Simulation summary

Experimentally, Gd (P63/mmc) has a shear modulus of 22 GPa, a Young's modulus of 56.1 GPa (293 K), a Poisson's ratio of 0.26 (hcp), a C11 of 67.8 GPa (single crystal), a C12 of 25 GPa (α, hcp, single crystal, 298 K, adiabatic) and a C13 of 20.7 GPa (single crystal). With vdW-DF2, we obtain for alpha-gadolinium an aggregate shear modulus of 20.0 GPa, a polycrystalline Young's modulus E of 50.2 GPa, an isotropic Poisson's ratio of 0.252, an elastic constant C$_{11}$ of 62.4 GPa, an elastic constant C$_{12}$ of 22.9 GPa and an elastic constant C$_{13}$ of 16.5 GPa. Experimentally, Zn (P63/mmc) has a shear modulus of 43 GPa (low reliability), a Young's modulus of 94 GPa (polycrystal, isotropic), a Poisson's ratio of 0.249 (isotropic), a C11 of 163.68 GPa (hcp, single crystal, 295 K, adiabatic) and a C12 of 36.4 GPa (single crystal, 300 K). With rev-vdW-DF2, we obtain for hcp zinc an aggregate shear modulus of 37.6 GPa, a polycrystalline Young's modulus E of 94.3 GPa, an isotropic Poisson's ratio of 0.255, an elastic constant C$_{11}$ of 190 GPa and an elastic constant C$_{12}$ of 53.2 GPa. Calculations on omega-tungsten diboride with rVV10 yield an aggregate shear modulus of 218 GPa, a polycrystalline Young's modulus E of 532 GPa, an isotropic Poisson's ratio of 0.220, an elastic constant C$_{11}$ of 586 GPa, an elastic constant C$_{12}$ of 141 GPa and an elastic constant C$_{13}$ of 189 GPa. Experimentally, Pb5Ge3O11 (P3) has a shear modulus of 23.91 GPa (trigonal, single crystal, 298 K, Hill average of single-crystal constants, adiabatic, resonance), a Poisson's ratio of 0.248 (trigonal, single crystal, 298 K, Hill average of single-crystal constants, adiabatic, resonance), a C11 of 68 GPa (298 K, ultrasonic), a C12 of 25.7 GPa (298 K, ultrasonic) and a C13 of 18.9 GPa (298 K, ultrasonic). With optB86b-vdW, we obtain for Pb5Ge3O11 (space group P3) an aggregate shear modulus of 22.6 GPa, a polycrystalline Young's modulus E of 56.8 GPa, an isotropic Poisson's ratio of 0.258, an elastic constant C$_{11}$ of 67.0 GPa, an elastic constant C$_{12}$ of 24.9 GPa and an elastic constant C$_{13}$ of 19.4 GPa. Calculations on Mn$_{7}$SiO$_{12}$ (space group I4$_{1}$/acd, #142) with HSEsol yield an aggregate shear modulus of 80.7 GPa, a polycrystalline Young's modulus E of 214 GPa, an isotropic Poisson's ratio of 0.325, an elastic constant C$_{11}$ of 300 GPa, an elastic constant C$_{12}$ of 146 GPa and an elastic constant C$_{13}$ of 150 GPa. Calculations on TbPO4 (space group I41/amd) with HSEsol yield an aggregate shear modulus of 66.2 GPa, a polycrystalline Young's modulus E of 175 GPa, an isotropic Poisson's ratio of 0.318, an elastic constant C$_{11}$ of 298 GPa, an elastic constant C$_{12}$ of 33.0 GPa and an elastic constant C$_{13}$ of 105 GPa. Experiment gives Y2O3 (Ia-3) a shear modulus of 65 GPa, a Young's modulus of 165 GPa (cubic, ceramic), a Poisson's ratio of 0.299 (polycrystal, 293 K), a C11 of 223.6 GPa (single crystal, 295 K, Brillouin spectroscopy) and a C12 of 112.4 GPa (single crystal, 295 K, Brillouin spectroscopy). With rVV10, we obtain for cubic yttria an aggregate shear modulus of 63.5 GPa, a polycrystalline Young's modulus E of 165 GPa, an isotropic Poisson's ratio of 0.304, an elastic constant C$_{11}$ of 209 GPa, an elastic constant C$_{12}$ of 106 GPa and an elastic constant C$_{13}$ of 106 GPa. In experiments on Cs2AgBiCl6 (Fm-3m), the C11 is 42.8 GPa (single crystal, 293 K, Brillouin light scattering) and the C12 is 21.2 GPa (single crystal, 293 K, Brillouin light scattering). With rVV10, we obtain for cesium silver bismuth chloride double perovskite an aggregate shear modulus of 10.4 GPa, a polycrystalline Young's modulus E of 28.0 GPa, an isotropic Poisson's ratio of 0.347, an elastic constant C$_{11}$ of 52.3 GPa, an elastic constant C$_{12}$ of 19.6 GPa and an elastic constant C$_{13}$ of 19.6 GPa. With HSE, we obtain for tetragonal CsPb$_{2}$Br$_{5}$ (space group I4/mcm, #140) an aggregate shear modulus of 7.15 GPa, a polycrystalline Young's modulus E of 17.8 GPa, an isotropic Poisson's ratio of 0.242, an elastic constant C$_{11}$ of 25.4 GPa, an elastic constant C$_{12}$ of 15.3 GPa and an elastic constant C$_{13}$ of 5.3 GPa. Calculations on tungsten tetraboride (space group P6$_{3}$/mmc, #194) with r²SCAN yield an aggregate shear modulus of 230 GPa, a polycrystalline Young's modulus E of 552 GPa, an isotropic Poisson's ratio of 0.199, an elastic constant C$_{11}$ of 581 GPa, an elastic constant C$_{12}$ of 118 GPa and an elastic constant C$_{13}$ of 101 GPa. With PBE+D3, we obtain for hauerite (MnS2) (space group Pa-3) an aggregate shear modulus of 111 GPa, a polycrystalline Young's modulus E of 268 GPa, an isotropic Poisson's ratio of 0.208, an elastic constant C$_{11}$ of 377 GPa, an elastic constant C$_{12}$ of 40.8 GPa and an elastic constant C$_{13}$ of 40.8 GPa. In the lab, NiSi (Pnma) shows a Young's modulus of 132 GPa (average in polycrystalline thin film). With optB86b-vdW, we obtain for MnP-type nickel monosilicide (space group Pnma, #62) an aggregate shear modulus of 82.3 GPa, a polycrystalline Young's modulus E of 213 GPa, an isotropic Poisson's ratio of 0.293, an elastic constant C$_{11}$ of 272 GPa, an elastic constant C$_{12}$ of 166 GPa and an elastic constant C$_{13}$ of 97.0 GPa.